DFT results

r2SCAN+rVV10 gives HgCu2SiTe3Se (Cm, #8) a calculated least direct gap of 0.26 eV and a calculated band gap with spin-orbit coupling of 0.00 eV.

In experiments on GeTe (R3m), the bulk modulus is 38.7 GPa (rhombohedral, ceramic, 300 K, derived from ultrasonic sound velocities). r2SCAN+rVV10 gives alpha-GeTe a gap slope with pressure of -72.9 meV/GPa, a calculated gap slope with log volume of 2.59 eV, a calculated least direct gap slope with log volume of 4.23 eV and a hydrostatic bulk modulus of 35.6 GPa.

r2SCAN+rVV10 gives Ba3TeS2 (P-3m1, #164) a gap slope with pressure of -52.0 meV/GPa, a calculated gap slope with log volume of 2.13 eV, a calculated least direct gap slope with log volume of 2.09 eV and a hydrostatic bulk modulus of 41.0 GPa.

DFT (r2SCAN) gives Pb3Zn3S2Se4 (Cm) an energy of formation of -0.6 eV per atom.

r2SCAN+U predicts that monoclinic brownmillerite Co2Ca2O5 (P2/c, #13) has an energy of formation of -2.1 eV per atom.

r2SCAN+rVV10 gives amorphous As48Se52 (remark: a learned potential made the glass; this method failed its lab check; its conductivities tend to be low) a Allen-Feldman thermal conductivity (100 K) of 0.137 W/(m K), a Allen-Feldman thermal conductivity (150 K) of 0.146 W/(m K), a Allen-Feldman thermal conductivity (200 K) of 0.151 W/(m K), a Allen-Feldman thermal conductivity (250 K) of 0.153 W/(m K), a Allen-Feldman thermal conductivity (400 K) of 0.155 W/(m K) and a Allen-Feldman thermal conductivity (500 K) of 0.156 W/(m K).

DFT (r2SCAN) predicts that the (112) facet of CuPdHf (I4mm, #107) has a surface energy of 2.0 J/m².

DFT (r2SCAN) gives SrGa3Sn (Imm2) a states at Fermi level with spin-orbit coupling of 0.24 per eV per atom.

r2SCAN+U predicts that CrYSeO6 (P-31c, #163) has an electron density of states mass of 3.1 m_e, an effective density of conduction states at 300 K of 1.4e+20 per cm³, a distance to the next conduction band of its spin of 0.00 eV, a hole mass of 5.0 m_e, a hole density of states mass of 5.6 m_e and an effective density of valence states at 300 K of 3.4e+20 per cm³.

a dielectric-dependent hybrid + spin-orbit coupling predicts that the junction between Ba0.5Ca0.5TiO3 and KTa0.5Sb0.5O3 (substrate: Ba0.5Ca0.5TiO3(001)) (remark: this method failed a lab check: barrier for electrons) has an electron barrier from the first layer into the second of 1.183 eV.

In the lab, CaSO4 (anhydrite, Cmcm) shows a thermal conductivity of 5.15 W/(m K) (273 K). DFT (r2SCAN) predicts that monazite-type CaSO4 (300 K) has a lattice thermal conductivity of 1.9 W/(m K), an isotopically pure lattice thermal conductivity of 1.9 W/(m K), a lattice thermal conductivity in 100 nm grains of 1.7 W/(m K), a lattice thermal diffusivity of 0.82 mm²/s, an isochoric heat capacity of 2.30 MJ/(m³ K) and a heat capacity weighted anharmonic linewidth percent of frequency of 3.0.

r2SCAN+rVV10 gives Rb2AsCl3F2 (P-1, #2) an electrons per atom (filled shells, Cl 3p) of 5.6, a band centre from the valence band top (filled shells, Cl 3p) of -1.75 eV, an electrons per atom (filled shells, F 2p) of 5.6 and a band centre from the valence band top (filled shells, F 2p) of -4.97 eV.

r2SCAN+rVV10 predicts that C22H16N2O12 (P-1, #2) has a mean Bader basin volume (C) of 8.9 Å³, a mean Bader basin volume (H) of 3.8 Å³, a mean Bader basin volume (O) of 15.9 Å³ and a mean Bader basin volume (N) of 12.4 Å³.

r2SCAN+rVV10 shifted to the HSE06 gap predicts that CdIn2SnBr6 (P4mm) has a calculated onset above band gap of 0.92 eV, an onset of direct absorption at 10 per μm of 2.75 eV, a direct absorption at 589 nm of 0.00 per μm and an efficiency of an ideal solar cell 0.5 μm thick by direct absorption of 6.3 %.

DFT (r2SCAN) gives Ni2Cu5Ga (Pbam) a states at the Fermi level per eV per atom of its element (Ni 3d) of 0.40, a states at the Fermi level per eV per atom of its element (Cu 3d) of 0.075, a states at the Fermi level per eV per atom of its element (Ga 4s) of 0.055 and a states at the Fermi level per eV per atom of its element (Ga 4p) of 0.32.

DFT (PBEsol) gives AlGaMgS2Te2 (P1, #1) a mean electronic relative permittivity of 6.807 and a long-wavelength refractive index (mean over directions) of 2.609.

DFT (r2SCAN) predicts that Ni6Mg2BC (Fm-3m, #225) has a magnetisation of 0.13 T and a spin polarisation at Fermi level of -45 %.

DFT (r2SCAN) predicts that Ga4Ir5Y2 (Fmmm, #69) has a colour CIELAB (L*) of 78, a colour CIELAB (a*) of 2, a colour CIELAB (b*) of 2 and a colour CIELAB (C*) of 3.

r2SCAN+rVV10 predicts that a-(B2O3)0.574(SiO2)0.361(Na2O)0.066 (remark: a learned potential made the glass) has a harmonic heat capacity (100 K) of 0.333 J/(g K), a harmonic heat capacity (150 K) of 0.484 J/(g K), a harmonic heat capacity (200 K) of 0.620 J/(g K), a harmonic heat capacity (250 K) of 0.740 J/(g K), a harmonic heat capacity (300 K) of 0.846 J/(g K) and a harmonic heat capacity (400 K) of 1.02 J/(g K).

r2SCAN+rVV10 gives AgGe3Te4 (Pm) a shear modulus of 18 GPa and a Young's modulus of 47 GPa.

r2SCAN, with a core hole predicts that AuCuS3 (C2/c, #15) (element: Au) has a mean Au 4f7/2 binding energy with a core hole of 84.32 eV and a range of the Au 4f7/2 binding energies over the sites of 0.41 eV.

DFT (r2SCAN) gives Rh3FeMn2 (P4/mmm, #123) a mean Bader basin volume (Mn) of 10.5 Å³, a mean Bader basin volume (Fe) of 10.2 Å³ and a mean Bader basin volume (Rh) of 17.2 Å³.

r2SCAN+U predicts that NiCo2Ti3P6O24 (R3, #146) has a distance to the next valence band of its spin of 0.00 eV and a distance to the valence top of the other spin of 0.11 eV.

hybrid DFT (HSE06) predicts that Ba2MgCd3Sb4 (C222) has a transverse speed of sound in a polycrystal of 1.551 km/s and an elastic Debye temperature of 164.7 K.

HLE17 predicts that CuRbCs4Sb2 (R-3m, #166) has a calculated smallest direct gap of 1.466 eV.

DFT (PBEsol) predicts that CaCsCO3F (P-6m2, #187) has a lowest optical phonon at the zone centre (negative if imaginary) of -105.8 cm⁻¹, a mean electronic relative permittivity of 2.703, a long-wavelength refractive index (mean over directions) of 1.644 and a birefringence (extraordinary less ordinary index) of -0.119.

r2SCAN with HSE06 band edges predicts that a lanthanum substitutional on strontium (La_Sr) in Ta2Sr4O9 (P63/m, #176) (2b site (0, 0, 0)) (remark: further charges may be stable) has a zero phonon line (hole capture at charge 0) of 4.78 eV, a relaxation energy (hole capture at charge 0) of 1.20 eV, a mean phonon energy (hole capture at charge 0) of 65 meV, a lower bound on the Huang Rhys factor (hole capture at charge 0) of 18.6, a classical barrier to nonradiative capture (hole capture at charge 0) of 2.67 eV and an emission peak if radiative (hole capture at charge 0) of 3.58 eV.

DFT (r2SCAN) gives SnFe8 (I4/mmm, #139) a density of states within about 0.2 eV of the Fermi level of 0.696 states/eV per atom, a spin polarisation near the Fermi level of -53.15 % and a largest spin moment on one atom of 2.673 μB.

r2SCAN+rVV10 gives Al2HgF6 (Fd-3m, #227) an energy of formation of -3.4 eV per atom.

DFT (PBEsol) gives Ba2Se2S (Cmc21) (remark: doubtful) a hole mass (harmonic mean over directions) of 0.496 m_e.

hybrid DFT (HSE06) predicts that TiAg3NaTe4 (P-43m, #215) has a calculated widest gap near the Fermi level of 1.883 eV and a calculated gap between filled and empty levels of 1.883 eV.

DFT (r2SCAN) predicts that Ce3LaNa4S8 (R-3m, #166) has an energy of formation of -2.1 eV per atom.